{"formula": "CrGaNiO4", "sg": "No. 74", "xc": "r2SCAN+U", "average volume per atom [A^3/atom]": 10.1}
{"formula": "LaBi2Te4I", "sg": "P3m1", "xc": "optB86b-vdW", "average volume per atom [A^3/atom]": 37.5}
{"formula": "NbO-type tungsten mononitride", "case": "-1% (001) biaxial strain", "xc": "rev-vdW-DF2", "average volume per atom [A^3/atom]": 11.3, "observed": "unstrained WN (P-6m2): volume = 10.23 Å³/atom (diffraction)"}
{"formula": "Cd2AgSc", "sg": "No. 225", "xc": "r2SCAN", "average volume per atom [A^3/atom]": 19.8}
{"formula": "TiAc2P2N6", "sg": "No. 166", "xc": "r2SCAN", "average volume per atom [A^3/atom]": 13.2}
{"formula": "InB3P3As", "sg": "Cm", "case": "+0.5% biaxial strain in the (001) plane", "xc": "r2SCAN", "average volume per atom [A^3/atom]": 15.5}
{"formula": "GeTi3O8", "sg": "P2/m", "xc": "PBEsol", "average volume per atom [A^3/atom]": 10.1}
{"formula": "CePbCs2Se4", "sg": "No. 10", "xc": "r2SCAN+rVV10", "average volume per atom [A^3/atom]": 34.3}
{"formula": "GeSi3C3Sn", "sg": "No. 156", "case": "uniaxially strained by -1% along [0001]", "xc": "r2SCAN", "average volume per atom [A^3/atom]": 14.0}
{"formula": "NaGaO2", "sg": "I-42d", "xc": "LDA", "remark": "doubtful: it relaxed to a cell whose proportions differ from the given one's by over 8%", "average volume per atom [A^3/atom]": 12.4, "observed": "NaGaO2 (Pna21): volume = 13.12 Å³/atom (diffraction)"}
{"formula": "Cs2SiCl6", "sg": "No. 225", "xc": "AM05", "average volume per atom [A^3/atom]": 31.5}
{"formula": "CuMgP", "sg": "No. 129", "xc": "PBEsol", "average volume per atom [A^3/atom]": 14.8}
{"formula": "Al3InAg4Sr2", "sg": "No. 115", "xc": "r2SCAN", "average volume per atom [A^3/atom]": 22.8}
{"formula": "Zr3DyN2", "sg": "No. 166", "case": "NSP calculation", "xc": "r2SCAN", "average volume per atom [A^3/atom]": 17.0}
{"formula": "Ge3Sb2Se3Te3", "sg": "R3m", "xc": "rev-vdW-DF2", "average volume per atom [A^3/atom]": 27.3}
{"formula": "CdCuLiGeS4", "sg": "No. 82", "xc": "HSE06+D3", "average volume per atom [A^3/atom]": 19.7}
{"formula": "Zn2SrGeSi", "sg": "No. 107", "xc": "r2SCAN", "average volume per atom [A^3/atom]": 19.6}
{"formula": "chalcopyrite ZnSiAs2", "sg": "I-42d", "xc": "PET-OMat-S+D3(BJ) (machine-learned potential)", "average volume per atom [A^3/atom]": 21.4}
{"formula": "AlZrHf4", "sg": "No. 174", "xc": "PET-OMAD-S (machine-learned potential)", "average volume per atom [A^3/atom]": 20.8}
{"formula": "PbGe8Si3", "sg": "P3m1", "case": "at 2 GPa", "xc": "r2SCAN", "average volume per atom [A^3/atom]": 22.7}
{"formula": "thallium bismuth telluride", "sg": "No. 166", "xc": "rev-vdW-DF2", "average volume per atom [A^3/atom]": 35.2}
{"formula": "Ag4SCl2", "sg": "No. 11", "xc": "r2SCAN+rVV10", "average volume per atom [A^3/atom]": 21.8}
{"formula": "potassium hexafluoropalladate(IV)", "sg": "No. 164", "xc": "r2SCAN", "average volume per atom [A^3/atom]": 14.5, "observed": "volume = 14.68 Å³/atom (diffraction)"}
{"formula": "V2Hf", "sg": "No. 139", "xc": "r2SCAN+SOC", "average volume per atom [A^3/atom]": 16.2, "observed": "V2Hf (Fd-3m): volume = 16.87 Å³/atom (diffraction)"}